crystal & symmetry & system & theory & remark & result & expt. \\
\hline
pyrargyrite Ag$_3$SbS$_3$ & - & gap: HSE06, wavelength: 589, thickness: 500 & r2SCAN+rVV10 with independent particles and HSE06's gap, where absorption reaches 1 per μm & by direct transitions alone, 0.94 eV above the indirect gap & photon energy at which absorption reaches 1 per μm 2.40 eV & - \\
SrPd & Pm-3m & wavelength: 633, thickness: 10 & GGA-PBE & - & least plasma energy over polarisations 3.30 eV; reflectance at 633 nm 62 %; plasmonic quality −ε1/ε2 at 633 nm 0.56; lightness L* 81; redness a* 0.00; yellowness b* 12 & - \\
Al$_3$NiCo & R3m, no. 160 & -1% (0001) biaxial strain & PET-OMat-S (machine-learned potential) & - & energy relative to the unstrained cell 1.740 meV/atom; mean in-plane stress, positive in tension -2.032 GPa & - \\
InOCl & Pmmn, no. 59 & - & optB86b-vdW & - & energy of formation -1.5 eV per atom & - \\
ScLiO$_2$ & I4$_1$/amd, no. 141 & - & r²SCAN & - & density 3.44 g/cm³; energy above competing phases -68 meV/atom; cohesive energy 6.06 eV/atom & - \\
SrLiPo$_3$ & Cmcm, no. 63 & - & r2SCAN+rVV10 & - & volume 33 Å³ per atom & - \\
CaSr$_2$Br$_6$ & P321, no. 150 & - & r2SCAN+rVV10 & - & density 3.61 g/cm³; cohesive energy 4.00 eV/atom & - \\
B1 SrTe & - & - & GGA-PBE & - & shear modulus (Hill average) 20.17 GPa; Young's modulus (Hill average) 50.13 GPa; elastic constant C11 75.07 GPa; elastic constant C12 11.19 GPa; elastic constant C44 14.70 GPa & - \\
Hf$_3$N$_4$ & P6$_3$/m, no. 176 & - & GGA-PBE & - & calculated least direct gap 2.76 eV & Hf3N4 (I-43d): band gap 2.05 eV (soft X-ray absorption and emission spectroscopy) \\
RhAlSb$_2$O$_8$ & Imm2, no. 44 & - & a learned potential, quasi-harmonic to first order, on a structure that the potential relaxed and DFT didn't & - & mean linear thermal expansion at 300 K by a learned potential 3.5 10⁻⁶/K; mean linear thermal expansion from 300 to 1000 K by a learned potential 5.1 10⁻⁶/K; mean Grüneisen parameter at 300 K by a learned potential 0.90; thermal pressure coefficient at 300 K by a learned potential 2.40 MPa/K; thermal expansion along a at 300 K by a learned potential 3.9 10⁻⁶/K; thermal expansion along b at 300 K by a learned potential 3.6 10⁻⁶/K & - \\
rocksalt LaO & - & - & r²SCAN & - & mean surface energy of the equilibrium shape 0.91 J/m²; share of the equilibrium shape on its main form of face 67 %; flatness of the equilibrium shape 1; elongation of the equilibrium shape 1; formation energy of a 5 nm particle -2.925 eV per atom & - \\
Rb2CuFe(CN)6 & I4/mmm & - & r²SCAN & - & calculated least direct gap 1.38 eV & - \\